{"compound": "CaZrIr4", "space_group": "F-43m", "method": "DFT (r2SCAN)", "average Bader volume per Ca atom [Å3]": 11.4, "average Bader volume per Zr atom [Å3]": 14.1, "average Bader volume per Ir atom [Å3]": 19.4}
{"compound": "LuV0.75P0.25O4", "space_group": "I41/amd, #141", "system": "randomly mixed alloy", "method": "DFT (r2SCAN)", "volume [Å3/atom]": 12}
{"compound": "orthorhombic KPdU2S4", "space_group": "Cmcm, #63", "method": "DFT (r2SCAN)", "calculated Eg [eV]": 0.0}
{"compound": "monoclinic SnGe4O9", "space_group": "C2, #5", "method": "DFT (r2SCAN)", "hole polaron level above the VBM [eV]": 1.89, "self-trapped hole (STH) binding energy [eV]": 0.799}
{"compound": "tetragonal YAgTe2", "space_group": "P-421m, #113", "system": "Ag_{Y} center", "method": "r²SCAN+rVV10 with HSE06 band edges", "remark": "further charges may be stable", "(1-/0) acceptor level above the valence band [eV]": 0.02, "(1-/0) acceptor level below the conduction band [eV]": 1.43, "(2-/1-) double acceptor level above the valence band [eV]": 0.08, "(2-/1-) double acceptor level below the conduction band [eV]": 1.37}
{"compound": "hexagonal Fe3SnSi", "space_group": "P-6m2, #187", "method": "DFT (r2SCAN)", "magnetization M [μ_B/atom]": 1.4}
{"compound": "rhombohedral ordered ZnS0.75Te0.25", "space_group": "R3m, #160", "method": "r²SCAN+D3(BJ)-ATM", "calculated Eg [eV]": 0.7}
{"compound": "orthorhombic NiPt5", "space_group": "Cmmm, #65", "system": "V_{Ni}^0 center", "method": "DFT (r2SCAN)", "change in net magnetic moment per vacancy [μB]": -2.12}
{"compound": "orthorhombic VBiO3", "space_group": "Pnma, #62", "method": "r²SCAN+rVV10", "largest local spin magnetic moment μ_spin [μB]": 1.641}
{"compound": "AgGaS2", "space_group": "R3m", "system": "on the lattice of AgAlS2", "method": "DFT (r2SCAN)", "onset of the high-absorption region (α ≥ 10/μm) [eV]": 2.695, "R(589 nm) [%]": 28.16, "index of refraction n for 589 nm light": 3.249, "extinction coefficient κ (λ = 589 nm)": 0.186, "index of refraction n for 193 nm light": 2.588, "extinction coefficient κ (λ = 193 nm)": 1.837, "observed": "unstrained AgGaS2 (chalcopyrite, I-42d): refractive index = 2.32"}
{"compound": "monoclinic sodium metathioantimonite", "system": "structure relaxed at the r²SCAN level", "method": "HSE06 with spin-orbit coupling", "calculated smallest direct band-gap energy Eg,dir [eV]": 1.50, "observed": "NaSbS2 (alloy, Fm-3m): smallest direct gap = 2.0 eV (film, optical absorption)"}
{"compound": "orthorhombic Tb3CrSe6", "space_group": "Pnnm, #58", "method": "DFT (r2SCAN)", "electron occupation of the 5d subshell per terbium atom": 1.9, "electron occupation of the 3d subshell per chromium atom": 4.7, "centroid of the occupied Cr 3d PDOS (E_VBM = 0) [eV]": -2.27, "electron occupation of the 4p subshell per selenium atom": 4.6, "centroid of the occupied Se 4p PDOS (E_VBM = 0) [eV]": -2.75}